Computed values

crystal & symmetry & observed & functional & result \\
\hline
NiPd3S4 & P4_2/m, no. 84 & - & HSE06 hybrid DFT & ion-clamped dielectric constant 12.7; optical index n 3.56; birefringence magnitude 0.051; normal-incidence reflectance below the band gap 0.315; α_el 25.4 Å³ per formula unit \\
CuAu-ordered CuAlSe2 & P-4m2, no. 115 & CuAlSe2 (I-42d): electronic permittivity 6.3 (298 K, from refractive index squared); CuAlSe2 (chalcopyrite, I-42d): refractive index 2.6 & HSE06 hybrid DFT & ion-clamped dielectric constant 5.84; optical index n 2.42; birefringence magnitude 0.249; normal-incidence reflectance below the band gap 0.172; α_el 12.5 Å³ per formula unit \\
CaPdF5 & Immm & - & HSE06 hybrid DFT & ion-clamped dielectric constant 3.11; optical index n 1.76; birefringence magnitude 0.548; normal-incidence reflectance below the band gap 0.076; α_el 10.7 Å³ per formula unit \\
Sr2PdPtO6 & R-3, no. 148 & - & HSE06 hybrid DFT & ion-clamped dielectric constant 11.1; optical index n 3.34; birefringence magnitude 0.160; normal-incidence reflectance below the band gap 0.290; α_el 22.9 Å³ per formula unit \\
rutile MnF2 & P42/mnm & electronic permittivity 2.25 (rutile, single crystal, along c, infrared reflectivity), refractive index 1.4 (single crystal, at 6000 nm), size of the birefringence 0.029 (at 632 nm) & r2SCAN+U and HSE06 & ion-clamped dielectric constant 2.28; ε_ion 5.04; optical index n 1.51; birefringence magnitude 0.028; normal-incidence reflectance below the band gap 0.041; α_el 2.83 Å³ per formula unit \\
MgCdZn2Te4 & I-42m & - & r2SCAN and r2SCAN+rVV10 & ion-clamped dielectric constant 6.91; ε_ion 2.66; optical index n 2.63; birefringence magnitude 0.005; normal-incidence reflectance below the band gap 0.201; α_el 39.2 Å³ per formula unit \\
β-AgVO3 & Cm, no. 8 & - & r2SCAN meta-GGA & ion-clamped dielectric constant 6.15; ε_ion 10.3; optical index n 2.48; birefringence magnitude 0.187; normal-incidence reflectance below the band gap 0.181; α_el 9.40 Å³ per formula unit \\
Sr2Ni(SeO3)3 & P-1, no. 2 & - & HSE06 hybrid DFT & ion-clamped dielectric constant 3.14; optical index n 1.77; birefringence magnitude 0.034; normal-incidence reflectance below the band gap 0.078; α_el 22.4 Å³ per formula unit \\
AgMgF3 & R-3c, no. 167 & - & HSE06 hybrid DFT & ion-clamped dielectric constant 2.45; optical index n 1.56; birefringence magnitude 0.002; normal-incidence reflectance below the band gap 0.048; α_el 4.63 Å³ per formula unit \\
CuMgMn3O8 & Cm & - & r2SCAN+U and HSE06 & ion-clamped dielectric constant 5.16; ε_ion 6.76; optical index n 2.27; birefringence magnitude 0.377; normal-incidence reflectance below the band gap 0.151; α_el 19.4 Å³ per formula unit \\
Cs2Al2O(AsO4)2 & P-1, no. 2 & - & r2SCAN meta-GGA & ion-clamped dielectric constant 2.53; ε_ion 3.81; optical index n 1.59; birefringence magnitude 0.022; normal-incidence reflectance below the band gap 0.052; α_el 21.5 Å³ per formula unit \\
BaAg2GeSe2S2 & C2 & - & HSE06 hybrid DFT & ion-clamped dielectric constant 6.13; optical index n 2.48; birefringence magnitude 0.207; normal-incidence reflectance below the band gap 0.180; α_el 29.9 Å³ per formula unit \\
Rb4Mg3H10 & Cmce, no. 64 & - & r2SCAN meta-GGA & ion-clamped dielectric constant 2.96; ε_ion 5.31; optical index n 1.72; birefringence magnitude 0.016; normal-incidence reflectance below the band gap 0.070; α_el 26.7 Å³ per formula unit \\
BaTaNbO6 & R3, no. 146 & - & r2SCANh & ion-clamped dielectric constant 3.43; wavenumber of the lowest optical phonon at the Γ point 84 cm-1; highest phonon frequency at Γ with the non-analytical term correction 826 cm-1 \\
Y3ScO6 & Ia-3, no. 206 & - & HSE06 hybrid DFT & ion-clamped dielectric constant 3.64; optical index n 1.91; birefringence magnitude 0.000; normal-incidence reflectance below the band gap 0.097; α_el 15.8 Å³ per formula unit \\
BaRhTeO6 & P312, no. 149 & - & HSE06 hybrid DFT & ion-clamped dielectric constant 4.02; optical index n 2.00; birefringence magnitude 0.348; normal-incidence reflectance below the band gap 0.112; α_el 16.5 Å³ per formula unit \\
ZnSe2O5 & C2/c, no. 15 & - & HSE06 hybrid DFT & ion-clamped dielectric constant 3.56; optical index n 1.89; birefringence magnitude 0.254; normal-incidence reflectance below the band gap 0.094; α_el 11.8 Å³ per formula unit \\
In2Se3 & I4_1md, no. 109 & In2Se3 (phase not stated): electronic permittivity 9.53 & HSE06 hybrid DFT & ion-clamped dielectric constant 5.10; optical index n 2.26; birefringence magnitude 0.058; normal-incidence reflectance below the band gap 0.149; α_el 22.9 Å³ per formula unit \\
AgCuZrS3 & Cmcm, no. 63 & - & r2SCAN meta-GGA & ion-clamped dielectric constant 10.5; ε_ion 91.2; optical index n 3.24; birefringence magnitude 0.569; normal-incidence reflectance below the band gap 0.279; α_el 20.3 Å³ per formula unit \\
scheelite SrWO4 & I41/a & - & HSE06 hybrid DFT & ion-clamped dielectric constant 3.18 \\
Ba2SiTe2S2 & P2_1/m, no. 11 & - & r2SCAN and r2SCAN+rVV10 & ion-clamped dielectric constant 5.52; ε_ion 5.08; optical index n 2.35; birefringence magnitude 0.103; normal-incidence reflectance below the band gap 0.162; α_el 31.5 Å³ per formula unit \\
YGaO3 & C2/c, no. 15 & - & HSE06 hybrid DFT & ion-clamped dielectric constant 3.42; optical index n 1.85; birefringence magnitude 0.061; normal-incidence reflectance below the band gap 0.089; α_el 7.10 Å³ per formula unit \\
BiO(NO3) & Aem2, no. 39 & - & r2SCAN and r2SCAN+rVV10 & ion-clamped dielectric constant 4.05; ε_ion 14.3; optical index n 2.01; birefringence magnitude 0.181; normal-incidence reflectance below the band gap 0.113; α_el 9.42 Å³ per formula unit \\
Ag2Ta4O11 & R-3c, no. 167 & - & r2SCAN meta-GGA & ion-clamped dielectric constant 5.52; wavenumber of the lowest optical phonon at the Γ point 45 cm-1; highest phonon frequency at Γ with the non-analytical term correction 890 cm-1 \\